DFT results

HSE06 gives Mg38GeO40 (P2/m) a calculated band gap of 6.09 eV.
PBEsol gives Ga3Os (P4_2/mnm) (+1.2% biaxial strain in the (001) plane) a calculated band gap of 0.59 eV.
HSE06 predicts that C4H9NO4S (Pc) has a calculated band gap of 5.45 eV.
LDA gives ZrIrPtNi (Pmmm) a calculated band gap of 0.00 eV.
HSE06 gives InHf2C (R-3m) a calculated band gap of 0.00 eV. In the lab, InHf2C (211 MAX phase, P63/mmc) shows a band gap of 0 eV (a metal, no gap).
HSE06 gives SiSe (F-43m) a calculated band gap of 0.00 eV.
GW (G0W0@PBEsol) gives PtTiCa2O6 (I4/m) a calculated band gap of 2.54 eV.
HSEsol predicts that Al2GaP3 (P3m1) (at 1 GPa) has a calculated band gap of 2.13 eV.
HSE06 gives Li2SnI6 (P-31m) a calculated band gap of 1.40 eV.
HSE06 predicts that Mg2NiO3 (Immm) has a calculated band gap of 5.25 eV.
GLLB-SC gives Pt2HfS2Se4 (C2/m) a calculated band gap of 1.17 eV.
r2SCAN predicts that Sc4AuN3 (P6_3/mmc) has a calculated band gap of 0.00 eV.
HSE06 gives V5Sn (Cmmm) a calculated band gap of 0.00 eV.
HSE06 predicts that TaLaMg2O6 (R-3) (at 2.5 GPa) has a calculated band gap of 5.93 eV.
HSE06 predicts that AuYOTe (Cmme) has a calculated band gap of 0.90 eV.
HSE06 gives ScZrSnN (P-6m2) (on the lattice of ScTiSnN) a calculated band gap of 0.00 eV.
HSE06 predicts that InSbSe4 (P2/m) has a calculated band gap of 0.10 eV.
HSE06 predicts that Ba2AuIn3 (Cm) (at 8 GPa) has a calculated band gap of 0.00 eV.
GLLB-SC gives wurtzite-derived orthorhombic SnZnN2 (Pna2_1) a calculated band gap of 1.00 eV.
HSE06 gives Ge2C (I-4m2) (remark: doubtful) a calculated band gap of 0.48 eV.
HSE06 gives Ru2TaTi3(110) (P4/mmm) (8.6 Å film) a calculated band gap of 0.00 eV.
PBE0+SOC predicts that FrBaF3 (R3c) has a calculated band gap of 7.81 eV.
HSE06 predicts that Zr2TaC3 (P4/nmm) has a calculated band gap of 0.00 eV.
HSE06 predicts that Ag2Tl2Se3S (C2) has a calculated band gap of 0.15 eV.
HSE06 gives InScLaMg (F-43m) a calculated band gap of 0.00 eV.
PBEsol+SOC gives AlMn2 (Fmmm) a calculated band gap of 0.00 eV.
r2SCAN gives Ru2CaSrO8 (P-3m1) a calculated band gap of 1.20 eV.
HSE06 gives CuPtBa2Sb2 (P-6m2) (+3% biaxial strain in the (0001) plane) a calculated band gap of 0.00 eV.
HSE06 gives CuRh(110) (I4_1/amd) (11.7 Å film) a calculated band gap of 0.00 eV.
HSE06 predicts that TiZrBa2O6 (Fm-3m) has a calculated band gap of 3.87 eV. As measured, TiZrBa2O6 (alloy, Pm-3m) has a band gap of 3.3 eV (diffuse reflectance).
PBEsol predicts that Ca2MgAl6C6 (P-31m) has a calculated band gap of 1.14 eV.
HSEsol predicts that In2Mg6N (Fm-3m) has a calculated band gap of 0.00 eV.